Simulation summary

Task: estimate the r2SCAN meta-GGA result for a two-dimensional (2D) nanosheet of TiSn2Se6.
Answer: ionization potential 6.0 eV

Q: What does r2SCAN meta-GGA give for ZrMnNi6 (P4/mmm, #123)?
A: The 4d-projected local density of states at the Fermi level per eV per zirconium atom is 0.20, the 3d-projected local density of states at the Fermi level per eV per manganese atom is 0.19 and the 3d-projected local density of states at the Fermi level per eV per nickel atom is 0.57.

Q: What does r2SCAN meta-GGA give for Ta3Mn7FeAl (P3m1, #156) (remark: metallic, and in good metals electrons carry most of the heat)?
A: The B/G is 1.33, the longitudinal wave speed c_L is 5.09 km/s, the v_t is 3.12 km/s, the average sound speed v_avg is 3.44 km/s, the Debye temperature θ_D is 430 K and the minimum lattice thermal conductivity is 1.1 W m⁻¹ K⁻¹.

Q: What does r2SCAN meta-GGA give for Zn2HfSnO6 (R3) (1 + 1 superlattice)?
A: The formation energy per atom is -2.4 eV/atom.

Task: estimate the r2SCAN meta-GGA result for ScFe4Sb12 (Im-3, #204).
Answer: K_0 74 GPa

Task: estimate the r2SCAN+rVV10 result for Ge2Sb2Te5(0001) (P-3m1) deposited on HfO2(101) (P42/nmc).
Answer: work of separation 0.332 J/m2, shortest interfacial contact distance 3.23 angstrom and interfacial dipole -0.138 eV

Q: What does r2SCAN+SOC give for electrons as charge carriers in ZnAl2Se2S2 (C2, #5)?
A: The thermoelectric power at 600 K and a carrier density of 1e+18 cm⁻³ is -450 μV K⁻¹, the thermoelectric power at 600 K and a carrier density of 1e+19 cm⁻³ is -259 μV K⁻¹ and the thermoelectric power at 600 K and a carrier density of 1e+20 cm⁻³ is -124 μV K⁻¹.

Q: What does r2SCAN meta-GGA give for Ni4N (Pm-3m, #221) (-0.8% (001) biaxial strain)?
A: The lowest zone-center optical phonon frequency (negative if imaginary) is 139.1 cm^-1.

Q: What does SevenNet-0 (machine-learned potential) give for YV2Sn2 (I4/mmm) (on the lattice of YV2Ge2)?
A: The lowest zone-center optical phonon frequency (negative if imaginary) is -80.07 cm^-1.

Task: estimate the HSE06 hybrid DFT result for SrCaCuS3 (Cmcm, #63).
Answer: theoretical E_gap 0.4 eV

Task: estimate the r2SCAN meta-GGA result for MgZn3S4 (P-43m, #215).
Answer: volume 20 Å3/atom

Q: What does r2SCAN+rVV10 give for GeSbTe3 (P21/m, #11)?
A: The vertical distance between the top and bottom atoms of a layer is 7.31 angstrom, the bulk layer spacing d is 10.44 angstrom and the minimum interlayer atom–atom distance is 3.93 angstrom.

Task: estimate the r2SCAN+rVV10 shifted to the HSE06 gap result for Na2ZrGeTe4 (P2/m).
Answer: theoretical absorption threshold measured from the band-gap energy 0.66 eV, energy at which direct absorption first reaches 10 per micrometre 1.41 eV, optical absorption coefficient for vertical transitions at a wavelength of 589 nm 35 per μm and ideal solar conversion efficiency of a 0.5 micron thick PV cell without phonon-assisted absorption 8.9 %

Q: What does DFT-LDA give for the (10-10) surface of Zn3S2Se (P31m) (11.5 Å film) (remark: doubtful: it includes the strain energy of another functional's geometry)?
A: The surface energy per unit area is 0.5 J/m2.

Task: estimate the r2SCAN+rVV10 result for C8H20F6N4O6PRh2 (P-1, #2).
Answer: volume 9 Å3/atom
As measured, it has a volume of 9.82 Å³/atom (118 K, diffraction).

Q: What does r2SCAN meta-GGA give for Sc2RuIr (P4/mmm, #123)?
A: The DOS(E_F) (with SOC) is 0.45 per eV per atom and the SOC-corrected cohesive energy is 6.00 eV/atom.

Q: What does r2SCAN+SOC give for electrons as charge carriers in K2AgAs (Cmcm, #63)?
A: The thermoelectric power at 900 K and a carrier density of 1e+18 cm⁻³ is -581 μV K⁻¹, the thermoelectric power at 900 K and a carrier density of 1e+19 cm⁻³ is -385 μV K⁻¹, the thermoelectric power at 900 K and a carrier density of 1e+20 cm⁻³ is -205 μV K⁻¹ and the thermoelectric power at 900 K and a carrier density of 1e+21 cm⁻³ is -99 μV K⁻¹.

Task: estimate the HSE06 hybrid DFT result for the (100) face of CuTi2O5 (C2/c, #15) (CuO termination above O, from the bulk band edges).
Answer: surface electron affinity χ 3.8 eV

Q: What does DFT (PBEsol) give for the (001) surface of Mg4In5Ga (P-1) (13.5 Å film)?
A: The E_vac − E_F is 3.9 eV.

Task: estimate the r2SCAN+rVV10 result for Os(0001) on TaN(10−10) (tungsten carbide structure).
Answer: work of separation 3.20 J/m2, effective work of adhesion min(W_sep, 2γ_metal) 3.20 J/m2, contact angle 97 deg and interfacial distance 1.90 angstrom

Q: What does r2SCAN meta-GGA give for KTlF3 (P-1, #2)?
A: The potassium 3p occupation number per atom is 6.0, the mean energy of the filled potassium 3p states measured from the valence band edge is -11.42 eV, the thallium 6s occupation number per atom is 1.2, the mean energy of the filled thallium 6s states measured from the valence band edge is -3.08 eV, the thallium 6p occupation number per atom is 0.5 and the mean energy of the filled thallium 6p states measured from the valence band edge is -3.29 eV.

Q: What does r2SCAN meta-GGA give for Mg2PdSn (P4/mmm, #123)?
A: The worst-axis ρ_0λ is 13.4 ×10⁻¹⁶ Ω m².

Task: estimate the r2SCAN meta-GGA result for VCuZnAl (P4mm, #99).
Answer: stiffness coefficient c11 223 GPa, stiffness coefficient c12 32.0 GPa, stiffness coefficient c13 120 GPa, stiffness coefficient c33 143 GPa, stiffness coefficient c44 122 GPa and stiffness coefficient c66 34.3 GPa

Task: estimate the DFT-LDA result for GeBi2Te4 (R-3m, #166) (uniaxial strain ∥ [0001]: -1.5%).
Answer: lowest zone-center optical phonon frequency (negative if imaginary) 34.93 cm^-1